CsLaTe2 (cesium lanthanum telluride) (space group R-3m, #166) was studied in r2SCAN+rVV10, where its mean Bader effective charge QB of Cs equals 0.76 e, its mean Bader effective charge QB of La equals 1.77 e and its mean Bader effective charge QB of Te equals -1.26 e. Within r2SCAN+D3(BJ), carbon dioxide (CO2) (space group P4_2/mnm, #136) is found to have a compression modulus of 9 GPa. Experimentally, CO2 (I, Pa-3) has a bulk modulus of 6.1 GPa. Within r²SCAN, Ti4CP2N (space group P-3m1) is found to have an unscreened plasma energy of the conduction electrons of 3.54 eV, a lowest principal unscreened plasma frequency of 2.95 eV, a lowest volume plasmon energy Ep of 21.27 eV, a solar absorptivity of the opaque material of 46 %, a VLT (10 nm film) of 22 % and a width of the hyperbolic frequency range of 0.00 eV. the Ca-Nb-Au compound Ca3NbAu4 (space group P4/mmm, #123) was studied in HSE06, where its formation enthalpy equals -0.42 eV per atom. Within r2SCAN+U, for one domain at 0 K, LiCr(TeO3)2 (space group P3, #143) is found to have an absolute value of the piezoelectric charge constant d33 along the c axis of 11.6 pC/N. Carbon incorporated on the oxygen sublattice in yttrium oxytungstate (Y2WO6) (space group P2_12_12_1, #19) (site 4a at 0.18 0.64 0.82) was studied in r2SCAN with HSE06 band edges (remark: further charges may be stable), where its zero-phonon line (ZPL) for hole capture at q = 0 equals 2.77 eV, its relaxation energy E_rel (hole capture, initial charge 0) equals 1.09 eV, its mean phonon energy Eph for capture of a hole by the 0 charge state equals 70 meV, its lower-bound Huang-Rhys factor for capture of a hole by the defect with charge 0 equals 15.7, its classical energy barrier for hole capture by multiphonon emission at charge 0 equals 0.64 eV and its PL band maximum ħω_max for radiative capture of a VBM hole in charge state 0 equals 1.67 eV. Within PBEsol, AlNi4Sb (aluminum nickel antimonide) (space group F-43m, #216) is found to have a lowest q = 0 optical phonon frequency ν_opt (minus sign if imaginary) of -106.1 cm⁻¹. SrCu4Si (space group P-6m2) was studied in r²SCAN, where its average volume per atom equals 15.9 A^3/atom. Cu3PSe4 (space group P-43m) (-0.5% biaxial strain in the (001) plane) was studied in r²SCAN, where its lowest q = 0 optical phonon frequency ν_opt (minus sign if imaginary) equals 57.39 cm⁻¹. the AlAs/ZnSe heterojunction, pseudomorphic on GaAs(110) was studied in HSE06+SOC, where its valence band step from the second layer to the first layer equals 0.528 eV, its calculated Eg(first layer) equals 1.969 eV and its calculated Eg(second layer) equals 2.318 eV. When the interface of ZnSe with AlAs is measured, the valence band offset is 0.4 eV (AlAs's edge is the higher). Tb2O2Te(103) [I4/mmm] on CaF2(110) [Fm-3m], coincidence cell 2 was studied in r2SCAN+rVV10 with HSE06 band edges (remark: 4f levels left out), where its valence band step from the substrate to the film equals 6.09 eV and its conduction band step from the substrate to the film equals -1.64 eV. Within r2SCAN+rVV10, CsPbPuCl6 (cesium lead plutonium chloride) (space group P1, #1) is found to have an E above hull of 43 meV per atom, an E_coh of 3.82 eV per atom, a theoretical density of 4.76 g/cm3 and an energy of formation including the spin-orbit interaction of -2.056 eV per atom. Within r²SCAN, ZrNi2Si2 (space group I4/mmm) (-2.25% biaxial strain in the (110) plane, other dimensions held) is found to have a lowest q = 0 optical phonon frequency ν_opt (minus sign if imaginary) of 177.6 cm⁻¹. Within r²SCAN, LiCeF5 (lithium cerium fluoride) (space group I4_1/a, #88) is found to have a compression modulus of 57 GPa. Within r²SCAN, LuAl(BO3)2 (space group R-3) is found to have a closest B–O contact distance of 1.38 angstrom, a closest Al–O contact distance of 1.91 angstrom and a closest Lu–O contact distance of 2.25 angstrom. Within rVV10, a nanosheet of SnPt3S8 (tin platinum sulfide) (space group P2/m, #10) (1 layer) is found to have a cleavage energy of 0.43 J m-2. the Nb-Zn-Al compound Nb2Zn3Al3 (space group Pmmm, #47) was studied in r²SCAN, where its compression modulus equals 136 GPa. Bismuth incorporated on the antimony sublattice in CdInSbTe (space group R3m, #160) (1 in 7) was studied in MACE-MPA-0 (machine-learned potential), where its substitution energy E_sub equals 0.28 eV. Within phonons at Γ and the response to a field (r2SCAN+rVV10), Cu2CdGeTeS3 (space group Cm, #8) is found to have a static dielectric constant εs (AMSET input) of 12.2 and an effective POP energy of 27 meV. Within PBEsol, InB3P4 (space group P-4m2) is found to have a lowest q = 0 optical phonon frequency ν_opt (minus sign if imaginary) of 69.23 cm⁻¹. A sheet of AgNCO (space group P21/m) (2 layers) was studied in r2SCAN+D3(BJ), where its harmonic average of the effective mass of holes over crystal directions equals 1.285 m_e. Ba3Zr2S7 (space group I4/mmm) was studied in r²SCAN, where its calculated band-gap energy equals 0.82 eV. As measured, Ba3Zr2S7 (P42/mnm) has a band gap of 1.28 eV (single crystal, 295 K, photoluminescence peak). Pb3ZnSeTe3 (space group Cm, #8) (on the lattice of Cd3ZnSeTe3) was studied in HSEsol, where its calculated direct gap Eg,dir equals 0.874 eV. Within r²SCAN, the La-Zn-Ga-Al compound La2Zn4GaAl3 (space group P-4m2, #115) is found to have a ρλ along the worst axis of 22.3 ×10⁻¹⁶ Ω m². WMo2O8 (tungsten molybdenum oxide) (space group P-3m1, #164) was studied in r2SCAN+rVV10, where its average volume per atom equals 15.1 A^3/atom. Within r²SCAN, YNi2GeSi (space group I4mm, #107) is found to have an unscreened plasma energy of the conduction electrons of 4.96 eV, a lowest principal unscreened plasma frequency of 4.49 eV, a lowest volume plasmon energy Ep of 16.38 eV, a LSPR quality factor −ε′/ε″ (λ = 633 nm) of 0.06, a solar absorptivity of the opaque material of 44 % and a VLT (10 nm film) of 41 %. Zr5Ge2Te2 (space group Cmce, #64) was studied in r²SCAN, where its density of states at the Fermi level with spin-orbit coupling equals 0.39 per eV per atom. Nb6Mo5Ge (niobium molybdenum germanide) (space group Immm, #71) was studied in r²SCAN, where its interband contribution to ε2 at 0.5 eV equals 78, its interband contribution to ε2 at 0.75 eV equals 75, its interband contribution to ε2 at 1 eV equals 56, its interband contribution to ε2 at 1.25 eV equals 46, its interband contribution to ε2 at 1.5 eV equals 46 and its interband contribution to ε2 at 2 eV equals 33. Within r²SCAN, La2Pt6SiB (space group I4mm, #107) is found to have an electric field gradient Vzz at La of 1.71 ×10²¹ V/m², a La quadrupolar coupling magnitude of 8.54 MHz, an electric field gradient Vzz at Si of -1.06 ×10²¹ V/m² and a quadrupole asymmetry parameter for silicon of 0.00. Ni3Pd4 (space group C2/m) was studied in OFR2, where its formation enthalpy equals 0.04 eV per atom. Within HISS, Ti2Nb2MoNi (space group P4mm) (-1.5% biaxial strain in the (110) plane) is found to have a calculated band-gap energy of 0.00 eV. La3Pt4Si4 (lanthanum platinum silicide) (space group Immm, #71) was studied in r²SCAN, where its unscreened plasma energy of the conduction electrons equals 3.65 eV, its lowest principal unscreened plasma frequency equals 3.01 eV, its lowest volume plasmon energy Ep equals 13.98 eV, its LSPR quality factor −ε′/ε″ (λ = 633 nm) equals 0.12, its solar absorptivity of the opaque material equals 47 % and its VLT (10 nm film) equals 44 %.